RuO3 (space group #182) by DFT-r2SCAN -> B0 176 GPa
Pd6AlSe2 (space group I4mm) by DFT-r2SCAN -> average volume of palladium atoms by Bader partitioning 16.9 Å3, average volume of aluminum atoms by Bader partitioning 7.1 Å3, average volume of selenium atoms by Bader partitioning 22.0 Å3
MoBrCl3 (space group P-1) by r²SCAN+U+rVV10 -> absolute value of eQV_zz/h at the bromine nucleus 244 MHz, highest zero-field quadrupole resonance frequency of the Br nuclei 124 MHz
In3Al2Sb2As3 (space group #160) by DFT-PBEsol (remark: without LO-TO splitting) -> maximum zone-center phonon frequency (no LO-TO splitting) 353 cm^-1
MgScZnIn (space group #216), (110) face, 16.8-Å-thick slab by DFT-r2SCAN -> mean distance to the closest neighbouring atom 2.923 Å, slab thickness between the outermost nuclei 15.21 Å, minimum nearest-neighbour distance 2.837 Å
Zr2Ru12Si7 (space group #174) by DFT-r2SCAN -> bare plasma frequency ωpl 2.00 eV, root mean square (RMS) electron velocity on the Fermi surface 1.76 ×10⁵ m/s, λ × ρ0 23.6 ×10⁻¹⁶ Ω m², ωp,min 1.04 eV, maximum Drude plasma frequency 3.14 eV, product of resistivity and electron mean free path along the most favourable axis 10.3 ×10⁻¹⁶ Ω m²
NpPS4 (space group #142) by DFT-r2SCAN -> volume per atom 24.2 Å³ per atom [expt.: volume = 23.61 Å³/atom (296 K, diffraction)]
Lu2Sc3S6 (space group C2/m) by DFT-r2SCAN -> position of the reflectivity dip 520 nm, reflectance at the dip 7 %
RbGaGeBr2Cl4 (space group C2) by MACE-MPA-0 (machine-learned potential) (remark: doubtful: the cell and its end members may not have kept one structure) -> energy relative to the composition-weighted average of RbGaGeBr6 and RbGaGeCl6 in their P312 forms 0.098 meV per atom
LaAuAl (space group #62) by DFT-r2SCAN -> average net Bader charge per La atom 1.44 e, average net Bader charge per Au atom -2.34 e, average net Bader charge per Al atom 0.91 e
CrNb12O10 (space group #107), double counting: following, bands: pbesol, kelvin: 600 by PBEsol+DMFT at 600 K, paramagnetic -> DMFT-calculated electronic gap of the paramagnet 0.0 eV, DMFT mass enhancement 1.17, electronic specific heat coefficient γ per formula unit from dynamical mean-field theory 29.4 mJ/(mol K²), DMFT persistent local moment 0.41 μB, instantaneous on-site magnetic moment m_inst (DMFT) 2.07 μB
InGa2AlN2P2 (space group #6) by WC -> volume per atom 16.5 Å³ per atom
MgSnN2 (space group #8) by GW (G0W0@HSE06) -> calculated smallest direct gap 2.058 eV [expt.: MgSnN2 (alloy, Fm-3m): band gap = 2.3 eV]
defect chalcopyrite ZnIn2Te4 by HSE06+D3 -> formation energy -0.43 eV per atom
Ti4Pt4Sn3Si (space group #25) by DFT-PBEsol -> G_Hill 63.98 GPa, Hill Young's modulus EH 169.0 GPa, Poisson's ratio (Voigt–Reuss–Hill average) 0.320, longitudinal acoustic velocity (polycrystalline average) 4.914 km s⁻¹, transverse acoustic velocity vT in polycrystalline form 2.526 km s⁻¹
YMnO3 (space group #185) by rVV10 -> spin magnetic moment of Mn 3.03 μB [expt.: ordered moment = 3.5 μB (hexagonal YMnO3 type, for Mn, neutron diffraction)]